DFT results

orthorhombic CaSn2Te3 (Immm) was studied in DFT (r2SCAN), where its lattice constant a equals 4.522 Å, its lattice constant b equals 6.375 Å, its lattice constant c equals 13.62 Å, its density equals 5.585 g/cm³ and its mean distance to the nearest neighbour equals 3.188 Å.

Within DFT (r2SCAN), hexagonal beryllium oxide (P63/m) is found to have a lattice constant a of 6.389 Å, a lattice constant c of 2.746 Å, a density of 2.567 g/cm³ and a mean distance to the nearest neighbour of 1.580 Å. Measurements on BeO (P63mc) find a density of 3.03 g/cm³ (293 K).

hexagonal molybdenum ditelluride (P-6m2) was studied in r2SCAN+rVV10, where its lattice constant a equals 3.541 Å, its lattice constant c equals 7.834 Å, its density equals 6.854 g/cm³, its mean distance to the nearest neighbour equals 2.723 Å, its shortest distance from Mo to its first shell of neighbours equals 2.723 Å and its longest distance from Mo to its first shell of neighbours equals 2.723 Å. Experiment gives MoTe2 (hexagonal, P63/mmc) a density of 7.7 g/cm³ (298 K).

Within DFT (r2SCAN), orthorhombic InPd4Sb3 (Imm2) is found to have a lattice constant a of 4.079 Å, a lattice constant b of 11.36 Å, a lattice constant c of 7.030 Å, a density of 9.232 g/cm³, a mean distance to the nearest neighbour of 2.714 Å and a mean distance from Sb to its 6 nearest neighbours of 2.734 Å.

TiMo3Se8 (P-6m2) was studied in r2SCAN+D3(BJ), where its lattice constant a equals 3.341 Å and its lattice constant c equals 25.84 Å.

Within hybrid DFT (HSE06), monoclinic Pb2SeO4F2 (C2/c) is found to have a lattice constant a of 14.29 Å, a lattice constant b of 4.680 Å, a lattice constant c of 8.848 Å, a density of 7.018 g/cm³, a mean distance to the nearest neighbour of 1.971 Å and a β of the conventional cell of 107.8 °. As measured, it has a = 14.078, b = 4.627, c = 8.863 Å (powder diffraction refinement, on the paper's own axes).

tetragonal Ba2CdN2 (I4/mmm) (uniaxial strain ε = +1% along [110]) was studied in DFT (r2SCAN), where its lattice constant a equals 4.199 Å, its lattice constant c equals 13.76 Å, its density equals 5.682 g/cm³, its mean distance to the nearest neighbour equals 2.274 Å and its mean transverse strain equals -0.191 %.

Within DFT (PBEsol), LaGaSe2 (P21) is found to have a lattice constant a of 4.054 Å, a lattice constant b of 6.834 Å, a lattice constant c of 7.201 Å, a density of 6.352 g/cm³, a mean distance to the nearest neighbour of 2.707 Å and a β of the conventional cell of 106.2 °.

Within r2SCAN+rVV10, trigonal GeAs4STe6 (P-3m1) (+1% (0001) biaxial strain) is found to have a lattice constant a of 4.053 Å, a lattice constant c of 22.80 Å, a density of 5.990 g/cm³, a mean distance to the nearest neighbour of 2.837 Å, a shortest distance from Te to its first shell of neighbours of 2.821 Å and a longest distance from Te to its first shell of neighbours of 2.997 Å.

I substituting for Br (site 3 of 4) in Sc7CBr12 (R3) (1 in 24) was studied in DFT (r2SCAN), where its lattice constant a equals 13.83 Å, its lattice constant c equals 9.263 Å, its mean distance from the doped site to its 3 nearest neighbours equals 2.974 Å and its change in volume per atom equals 1.429 %.

orthorhombic barium zinc oxysulfide (Cmcm) was studied in B3LYP, where its lattice constant a equals 4.009 Å, its lattice constant b equals 13.177 Å and its lattice constant c equals 6.213 Å. Experimentally, it has a = 3.962, b = 12.854, c = 6.117 Å (240 K, diffraction, on the paper's own axes).

B1 lithium chloride was studied in optB88-vdW, where its lattice constant a equals 5.105 Å. In the lab, LiCl (Fm-3m) shows a = 5.14 Å (298 K).

Bi substituting for Pd (site 2 of 2) in TiAl3-type Pd3In (I4/mmm) (1 in 24) was studied in DFT (r2SCAN), where its lattice constant a equals 4.081 Å, its lattice constant c equals 7.874 Å, its mean distance from the doped site to its 12 nearest neighbours equals 2.926 Å and its change in volume per atom equals 2.588 %.

red bronze KMo3O9 was studied in r2SCAN+D3, where its lattice constant a equals 14.253 Å, its lattice constant b equals 7.655 Å, its lattice constant c equals 6.371 Å and its cell angle β equals 92.43 degrees.

Within hybrid DFT (HSE06), kesterite copper zinc germanium sulfide (I-4) is found to have a lattice constant a of 5.356 Å and a lattice constant c of 10.56 Å. In the lab, Cu2ZnGeS4 (I-4) shows a = 5.342, c = 10.51 Å (X-ray diffraction).

Within DFT (r2SCAN), rhombohedral HfZn3Ga3 (R-3m) (-0.5% (0001) biaxial strain) is found to have a lattice constant a of 5.475 Å, a lattice constant c of 14.21 Å, a density of 7.882 g/cm³, a mean distance to the nearest neighbour of 2.738 Å, a shortest distance from Hf to its first shell of neighbours of 2.738 Å and a longest distance from Hf to its first shell of neighbours of 2.848 Å.

orthorhombic NaIn(TeO3)2 (Pbca) was studied in SCAN, where its lattice constant a equals 8.256 Å, its lattice constant b equals 13.615 Å and its lattice constant c equals 10.640 Å. As measured, it has a = 8.265, b = 13.568, c = 10.673 Å (298 K, diffraction, on the paper's own axes).

cerussite (lead carbonate) was studied in DFT (PBE), where its lattice constant a equals 6.307 Å, its lattice constant b equals 5.234 Å and its lattice constant c equals 8.563 Å. In the lab, PbCO3 (Pnma) shows a = 5.182, b = 8.495, c = 6.144 Å (aragonite type, single crystal, 300 K, Pmcn setting, single-crystal XRD, on the paper's own axes).

Within DFT (PBEsol), rhombohedral Ru5Cu2Ni (R-3m) is found to have a lattice constant a of 4.155 Å, a lattice constant c of 20.34 Å, a density of 11.32 g/cm³ and a mean distance to the nearest neighbour of 2.509 Å.

SrCo2As2 (I4/mmm) was studied in DFT (r2SCAN), where its lattice constant a equals 3.984 Å, its lattice constant c equals 11.40 Å, its density equals 6.521 g/cm³ and its mean distance to the nearest neighbour equals 2.502 Å. When it is measured, a = 3.947, c = 11.773 Å (ThCr2Si2-type body-centred tetragonal, diffraction).

trigonal Hf4SnS7Se3 (P3m1) (uniaxial strain ε = +2.4% along [11-20]) was studied in HSE06+D3, where its lattice constant a equals 3.672 Å, its lattice constant c equals 30.55 Å, its density equals 5.939 g/cm³, its mean distance to the nearest neighbour equals 2.557 Å, its shortest distance from Se to its first shell of neighbours equals 2.645 Å and its longest distance from Se to its first shell of neighbours equals 2.673 Å.

Within r2SCAN+D3(BJ), monoclinic HfSn2Te6 (C2/m) (uniaxial strain ε = -0.5% along [001]) is found to have a lattice constant a of 15.14 Å, a lattice constant b of 3.993 Å, a lattice constant c of 9.865 Å, a density of 6.766 g/cm³, a mean distance to the nearest neighbour of 2.899 Å and a shortest distance from Sn to its first shell of neighbours of 2.919 Å.

orthorhombic YPdAuAg (F222) was studied in DFT (PBEsol), where its lattice constant a equals 5.871 Å, its lattice constant b equals 5.879 Å, its lattice constant c equals 8.423 Å, its density equals 11.43 g/cm³, its mean distance to the nearest neighbour equals 2.936 Å and its mean distance from Pd to its 12 nearest neighbours equals 2.951 Å.

Within DFT (r2SCAN), a substitutional Zn impurity at the Ga site (ZnGa) (site 6 of 7) in rhombohedral Ga7As5Sb2 (R3m) (3.57% Zn doping) is found to have a lattice constant a of 4.091 Å, a lattice constant c of 70.65 Å, a mean distance from the doped site to its 4 nearest neighbours of 2.499 Å and a change in volume per atom of -0.365 %.